TiNbC2 (R-3m); DFT (PBEsol); formation energy: -0.81 eV/atom
MgCd2Te3 (Cm); PBE+D3(BJ); mean electron effective mass: 0.09 m_e
Cs2AuOH (P21/m); r2SCAN+rVV10; formation energy: -0.97 eV/atom
LiBe5 (F-43m); DFT (r2SCAN); shear modulus: 99 GPa; Young's modulus: 220 GPa
P4O8 (C2/c); rev-vdW-DF2; computed band gap: 4.28 eV
beryllium metaphosphate (P6222); r2SCAN+rVV10; net magnetic moment: 0.00 μB/atom
Hf2TiSb (I4/mcm); DFT (r2SCAN); formation energy: -0.41 eV/atom
SmGa3Al (I-4m2); DFT (r2SCAN); formation energy: -0.46 eV/atom
BaCu6As2 (P4/mmm); DFT (r2SCAN); shear modulus: 27 GPa; Young's modulus: 73 GPa
NaGeTaO5 (C2/c); DFT (r2SCAN); shear modulus: 52.9 GPa; Young's modulus: 133 GPa
perovskite NdTaON2; DFT (PBE); density: 9.36 g/cm³; energy above competing phases: 4 meV/atom
FeNiCdPb (P4mm); DFT (r2SCAN); computed band gap: 0.00 eV
AgNbMoO6 (P21); r2SCAN with independent particles and HSE06's gap; electronic permittivity by independent particles: 5.63; Abbe number: 15.0; spread of the onset of absorption between polarisations: 0.09 eV; absorption coefficient at 589 nm: 0.00 per μm
double perovskite Ba2CaIrO6; DFT (PBE); net magnetic moment: 0.00 μB/atom
AlGaN2 (I-42d); vdW-DF-C09; computed smallest direct gap: 2.988 eV
Ba2ZrTiO6 (Fm-3m), neutral Ti-on-Zr antisite, 40-atom simulation cell; DFT (PBEsol); computed widest gap near the Fermi level: 2.410 eV; computed gap between filled and empty levels: 2.410 eV; vs measured: undoped Ba2ZrTiO6 (alloy, Pm-3m): band gap = 3.3 eV (diffuse reflectance)